When CeRh2As2 (CaBe2Ge2-type tetragonal, P4/nmm, 10 atoms per cell, 300 K, x-ray diffraction) is measured, the unit-cell volume is 181 Å³, or 18.10 Å³ per atom.
Researchers measured KV4O8 (I4/m, 26 atoms per cell, diffraction) and found that its unit-cell volume is 289.4 Å³, or 11.13 Å³ per atom.
When HoSb (Fm-3m, Z = 4, diffraction) is measured, the unit-cell volume is 230.3 Å³, or 28.79 Å³ per atom.
When CsGa3Se2O6F6 (P63mc, 36 atoms per cell, 273 K, diffraction) is measured, the unit-cell volume is 531 Å³, or 14.75 Å³ per atom.
Researchers measured FeVSb (half-Heusler, F-43m, Z = 4) and found that its unit-cell volume is 198.2 Å³, or 16.51 Å³ per atom.
Researchers measured Tl6SeI4 (P4/mnc, 22 atoms per cell) and found that its unit-cell volume is 815.8 Å³, or 37.08 Å³ per atom.
Researchers measured H2C3S2 (P21/c, Z = 8, 150 K, diffraction) and found that its unit-cell volume is 781.9 Å³, or 13.96 Å³ per atom.
When Er2CuTe2S2O14 (P-1, Z = 1, 298 K, diffraction) is measured, the unit-cell volume is 277.9 Å³, or 13.23 Å³ per atom.
Researchers measured C5H5NCl (C2/c, Z = 8, 173 K, diffraction) and found that its unit-cell volume is 1002 Å³, or 10.44 Å³ per atom.
Researchers measured Pt2FeNi (ferronickelplatinum, P4/mmm, 4 atoms per cell) and found that its unit-cell volume is 54.47 Å³, or 13.62 Å³ per atom.
Researchers measured Rb2SiF6 (K2PtCl6 type, Fm-3m, Z = 4) and found that its unit-cell volume is 603.4 Å³, or 16.76 Å³ per atom.
Researchers measured PaCl4 (ThCl4 type, body-centred tetragonal, I41/amd, 20 atoms per cell, X-ray diffraction) and found that its unit-cell volume is 525 Å³, or 26.25 Å³ per atom.
When RbYbSe2 (R-3m, hexagonal axes, Z = 3, single crystal, 200 K, single-crystal X-ray diffraction) is measured, the unit-cell volume is 350.4 Å³, or 29.20 Å³ per atom.
Researchers measured Li3GaN2 (Ia-3, Z = 16, diffraction) and found that its unit-cell volume is 883.1 Å³, or 9.20 Å³ per atom.
Researchers measured Al (Fm-3m, 4 atoms per cell, pure aluminum) and found that its unit-cell volume is 66.41 Å³, or 16.60 Å³ per atom.
When TaCr2 (C15, Fd-3m, Z = 8) is measured, the unit-cell volume is 340.8 Å³, or 14.20 Å³ per atom.
Researchers measured CaTiO3 (tetragonal, I4/mcm, Z = 4, high-temperature phase, between 1498 and 1634 K) and found that its unit-cell volume is 235.3 Å³, or 11.76 Å³ per atom.
Researchers measured CoAs3 (cubic, Im-3, Z = 8) and found that its unit-cell volume is 547.3 Å³, or 17.10 Å³ per atom.
Researchers measured TmAsO4 (zircon, I41/amd, Z = 4) and found that its unit-cell volume is 306.5 Å³, or 12.77 Å³ per atom.
Researchers measured Ca6GaN5 (P63/mcm, 24 atoms per cell) and found that its unit-cell volume is 416.7 Å³, or 17.36 Å³ per atom.
Researchers measured C6H4Br5Mo2Se4 (R-3, hexagonal axes, 189 atoms per cell, 298 K, diffraction) and found that its unit-cell volume is 3859 Å³, or 20.42 Å³ per atom.
When CuPd (CsCl type, Pm-3m, Z = 1) is measured, the unit-cell volume is 26.68 Å³, or 13.34 Å³ per atom.
Researchers measured Pb2Au (I4/mcm, Z = 4, diffraction) and found that its unit-cell volume is 301.6 Å³, or 25.13 Å³ per atom.
Researchers measured PbSe2 (I4/mcm, 12 atoms per cell, powder X-ray diffraction) and found that its unit-cell volume is 318.2 Å³, or 26.51 Å³ per atom.